Measurements on NaFeO2 (Pna21) find a density of 3.36 g/cm³ (β, orthorhombic, calculated from X-ray cell).
Task: estimate the r²SCAN+rVV10 result for beta-sodium ferrite.
Answer: density 3.47 g/cm³ and cohesive energy 4.75 eV/atom

Task: estimate the r2SCAN result for orthorhombic TiMnP [Pnma].
Answer: energy of formation -1.1 eV/atom

Task: estimate the LDA result for hexagonal Ru₃Pt [P6̄m2].
Answer: lowest optical phonon at the zone centre (negative if imaginary) 83.08 cm⁻¹

Q: What does PBEsol give for cubic YMg [Pm3̄m] (cell parameters taken from YIr)?
A: The mean distance to the nearest neighbour is 2.931 Å and the mean distance from the Mg site to its 8 nearest neighbours is 2.931 Å.

Task: estimate the r²SCAN linear response result for OsSBr7 [P1] (transition: Néel).
Answer: Curie-Weiss temperature by linear response -156 K, magnon bandwidth by linear response 32 meV and magnon speed by linear response 21.5 km/s

Q: What does LAK give for tetragonal LiMgP [P4/nmm]?
A: The volume is 19 Å³/atom.

When Mg2SnO4 (Fd-3m) is measured, the density is 4.74 g/cm³.
Task: estimate the r2SCAN result for inverse spinel magnesium orthostannate [Imma].
Answer: density 4.76 g/cm³, energy above competing phases 10 meV/atom and cohesive energy 5.08 eV/atom

Measurements on BiVO4 (I41/amd) find a density of 6.25 g/cm³ (dreyerite, X-ray).
Q: What does r2SCAN give for tetragonal zircon bismuth vanadate?
A: The density is 6.26 g/cm³, the energy above competing phases is -61 meV/atom and the cohesive energy is 5.17 eV/atom.

As measured, CaTe (Fm-3m) has an optical gap of 4.1 eV.
Task: estimate the GW (G0W0@HSE06) result for rock-salt calcium telluride (start: HSE06).
Answer: calculated band gap 3.2 eV

In the lab, unstrained PbF2 (fluorite, Fm-3m) shows an electronic permittivity of 2.9 (approximate value). In the lab, unstrained PbF2 (β, Fm-3m) shows a refractive index of 1.7663 (at 589.593 nm, 291.65 K).
Q: What does PBEsol give for PbF2 [Fm-3m] (-1.5% biaxial strain in the (111) plane)?
A: The lowest optical phonon at the zone centre (negative if imaginary) is 108.2 cm⁻¹, the mean electronic relative permittivity is 3.413, the long-wavelength refractive index (mean over directions) is 1.847 and the birefringence (extraordinary less ordinary index) is -0.005.

Task: estimate the r2SCAN result for SrCaCdN2 [P3m1].
Answer: energy of formation -0.5 eV/atom

Task: estimate the PBEsol result for Ga3P2Sb [P3m1] (on the lattice of Ga3P2As).
Answer: mean distance to the nearest neighbour 2.334 Å and mean distance from the Sb site to its 4 nearest neighbours 2.502 Å

In experiments on Ni2B (I4/mcm), the volume is 8.82 Å³/atom (diffraction).
Q: What does r2SCAN give for tetragonal Ni₂B (dinickel boride) [I4/mcm] (spin polarisation off)?
A: The volume is 9 Å³/atom.

Q: What does r²SCAN+SOC give for TiWC [P3m1]?
A: The energy of formation is -0.6 eV/atom.

Measurements on KTaO3 (Pm-3m) find a bulk modulus of 235 GPa (cubic perovskite, adiabatic).
Q: What does PBEsol give for perovskite potassium tantalate?
A: The bulk modulus is 204 GPa.

Task: estimate the r2SCAN result for rhombohedral Gd₄PdAs₄ [R3m].
Answer: density 7.80 g/cm³, energy above competing phases 64 meV/atom, cohesive energy 5.04 eV/atom and states at Fermi level 0.16 per eV per atom

Q: What does PBE give for MnTaP2 [P-3m1] (on the lattice of MnVP2)?
A: The calculated band gap is 0.0 eV.

Task: estimate the r²SCAN+rVV10 result for hexagonal In₃PO₄ [P6₃].
Answer: net moment 0.0 μB/atom

Q: What does HSE06 give for BaMgBiF [P4/nmm]?
A: The net moment is 0.0 μB/atom.

Q: What does PBEsol on HSE06 bands+SOC give for rhombohedral MgGeN₂ (magnesium germanium nitride) [R3̄m]?
A: The electron mobility at 300 K (mean over directions) is 405.8 cm²/(V s), the electron mobility at 300 K (in the basal plane) is 453.3 cm²/(V s), the electron mobility at 300 K (along c) is 310.7 cm²/(V s), the hole mobility at 300 K (mean over directions) is 72.22 cm²/(V s), the hole mobility at 300 K (in the basal plane) is 99.04 cm²/(V s) and the hole mobility at 300 K (along c) is 18.58 cm²/(V s).

Task: estimate the LDA result for CrB-type niobium monoboride.
Answer: density of states within about 0.2 eV of the Fermi level 0.237 states/eV per atom and mean Fermi velocity 5.907 10⁵ m/s

Task: estimate the r2SCAN result for BaFe2Se4 [I422].
Answer: calculated band gap 1.1 eV

When unstrained ZrTe (P-6m2) is measured, the volume is 23.63 Å³/atom (diffraction).
Q: What does r²SCAN+SOC give for ZrTe [P-6m2] (-2.4% uniaxial strain along [0001])?
A: The volume is 24 Å³/atom.

Task: estimate the PBEsol result for orthorhombic BaSn [Cmcm] (remark: doubtful).
Answer: phonon-limited resistivity at 300 K 67 μΩ cm

Experiment gives Nb2C (phase not stated) a linear thermal expansion coefficient of 8.7 10⁻⁶/K, a linear thermal expansion coefficient of 7 10⁻⁶/K (285 to 463 K) and a linear thermal expansion coefficient of 8.7 10⁻⁶/K (along c).
Task: estimate the PET-OMAD, quasi-harmonic to first order (on a structure that the potential relaxed and DFT didn't) result for trigonal Nb₂C (diniobium carbide) [P3̄m1].
Answer: mean linear thermal expansion at 300 K by a learned potential 4.9 10⁻⁶/K, mean linear thermal expansion from 300 to 1000 K by a learned potential 5.6 10⁻⁶/K, mean Grüneisen parameter at 300 K by a learned potential 1.15, thermal expansion along a at 300 K by a learned potential 5.9 10⁻⁶/K, thermal expansion along b at 300 K by a learned potential 5.9 10⁻⁶/K and thermal expansion along c at 300 K by a learned potential 2.9 10⁻⁶/K

Task: estimate the MACE-MPA-0 (machine-learned potential) result for the (111) face of cubic Cs₂HfCl₆ (cesium hafnium chloride) [Fm3̄m] (11.9 Å slab).
Answer: surface energy 0.1 J/m2

Task: estimate the r²SCAN+U result for tetragonal TlFeF₄ [P4/mmm].
Answer: energy of formation -2.4 eV/atom

Task: estimate the r2SCAN result for Ca2HfTe4 [Cmmm].
Answer: Fröhlich coupling α of the electrons 1.63, binding of the electrons' large polaron 33.7 meV, mass of the electrons' large polaron 0.619 mₑ, Fröhlich coupling α of the holes 1.35, binding of the holes' large polaron 27.7 meV and mass of the holes' large polaron 0.409 mₑ

Task: estimate the r²SCAN, for one domain at 0 K result for triclinic KIO₃ (potassium iodate) [P1].
Answer: size of the longitudinal piezoelectric coefficient d along c 22.0 pC/N

Q: What does PBE give for neutral antisite antimony on the arsenic sublattice (Sb_As) in orthorhombic InGa₃As₂Sb₂ [Amm2] (32-atom supercell, elemental reference states)?
A: The defect formation energy is 0.3 eV.

Q: What does the RPA on formation and cohesion (on PBEsol's orbitals) give for NbPd2 [Immm]?
A: The formation energy by the RPA is -0.48 eV per atom.

Task: estimate the AM05 result for trigonal MoTaCN [P3m1].
Answer: density of states within about 0.2 eV of the Fermi level 0.400 states/eV per atom and mean Fermi velocity 3.317 10⁵ m/s